Simulation summary

Calculations on a CoGa(110) (Pm-3m) contact to CdZnTe$_{2}$(100) (P-4m2) [zincblende (110)] with r²SCAN+rVV10 with HSE06 band edges (remark: this method failed a lab check: a barrier's change between two metals on one substrate) yield a Schottky barrier to the conduction band of 0.602 eV and a Schottky barrier to the valence band of 0.928 eV. With PBEsol+DMFT, we obtain for SrPd2SnP in I4mm a maximum long-time d-shell magnetic moment in the paramagnetic phase of 0.005 μ_B, a largest equal-time local magnetic moment of any d shell of 0.680 μ_B and a ratio of the quasiparticle effective mass to the band mass of 1.013. Calculations on monoclinic ZnGaVO$_{4}$ in C2/m with r²SCAN+U and HSE06 yield an electronic part of the relative permittivity (ε$_{el}$) of 4.02, an ionic dielectric constant of 6.90, an index of refraction (n) of 2.01, a birefringence of 0.081, a sub-gap reflectivity R of 0.112 and an α$_{el}$ of 8.83 Å³ per formula unit. Calculations on monoclinic RbSrZnBr$_{5}$ in C2/c with r²SCAN+rVV10 yield a convex hull distance ΔE$_{hull}$ of 53 meV/atom, an E$_{coh}$ of 3.24 eV atom⁻¹ and a crystal density of 3.66 g/cm3. With r²SCAN+rVV10 shifted to the HSE06 gap, we obtain for tetragonal Mg$_{2}$AuGaSe$_{4}$ in I-42m a calculated absorption onset relative to the band gap of 0.09 eV, an energy at which direct absorption first reaches 10 per micrometre of 2.96 eV, an α$_{dir}$(589 nm) of 2.5 per μm and a theoretical maximum power conversion efficiency of a 0.5 μm thick solar cell from direct absorption of 22.0 %. With r²SCAN+SOC, we obtain for tetragonal TaMo$_{2}$B$_{2}$ in P4/mbm (+0.8% equibiaxial strain in (001)) a D(E) averaged from about 0.2 eV below to about 0.2 eV above E$_{F}$ of 0.457 states/eV per atom, an energy difference ΔE with respect to the unstrained lattice of 2.907 meV/atom and an average of the two in-plane principal stresses (tension taken as positive) of 4.853 GPa. With r2SCAN meta-GGA, we obtain for orthorhombic Ni$_{14}$IrSn in Amm2 an Ir magnetic moment of 0.37 μ_B. With r2SCAN meta-GGA, we obtain for monoclinic KNaZnO$_{2}$ in C2/c an atomic volume of 15 Å^3/atom. Experiment gives KNaZnO2 (P21/c) a volume of 15.13 Å³/atom (diffraction). Calculations on orthorhombic InAl$_{2}$N$_{3}$ in Cmc2$_{1}$ (absolute temperature 600 K) with r2SCAN meta-GGA yield a cubic force at classical thermal amplitudes (% of harmonic) of 19, a four-phonon share of heat-carrying phonon scattering in per cent of 5 and a coherence contribution to lattice thermal conductivity in percent of 1. Calculations on hexagonal PaPtCu in P6$_{3}$/mmc with r2SCAN meta-GGA yield a copper electric field gradient (V$_{zz}$) of 9.20 ×10²¹ V/m², a copper electric field gradient (EFG) asymmetry parameter of 0.00, a modulus of the copper nuclear quadrupole coupling e²Qq/h of 49.0 MHz and a frequency of the uppermost Cu NQR line of 24.5 MHz. With r2SCAN meta-GGA, we obtain for tetragonal Sr$_{2}$Pd$_{3}$InSn$_{4}$ in P-4m2 an electronic density of states at the Fermi level N(E$_{F}$) of 0.41 per eV per atom. With r2SCAN meta-GGA, we obtain for orthorhombic ZrWMo in Imma a R at λ = 450 nm of 60 %, a R at λ = 550 nm of 62 %, a R at λ = 633 nm of 61 % and a R at λ = 650 nm of 62 %. Calculations on trigonal NaTl$_{3}$Be$_{2}$F$_{8}$ in P-3m1 with r2SCAN meta-GGA yield an effective mass of electrons in the (001) plane of 0.52 m₀ and an electron effective mass along c of 0.51 m₀. Calculations on monoclinic CrNb$_{2}$Se$_{4}$(40-1) in C2/m (Se termination above Cr and Nb) with r2SCAN meta-GGA yield a workfunction of 4.2 eV. With r2SCAN meta-GGA, we obtain for the AlAs(001)/Sc interface an interface energy of -1.82 J/m². Calculations on orthorhombic CuMnAsS$_{4}$ in Imma with r2SCAN meta-GGA yield a net magnetization of 0.4 μB per atom.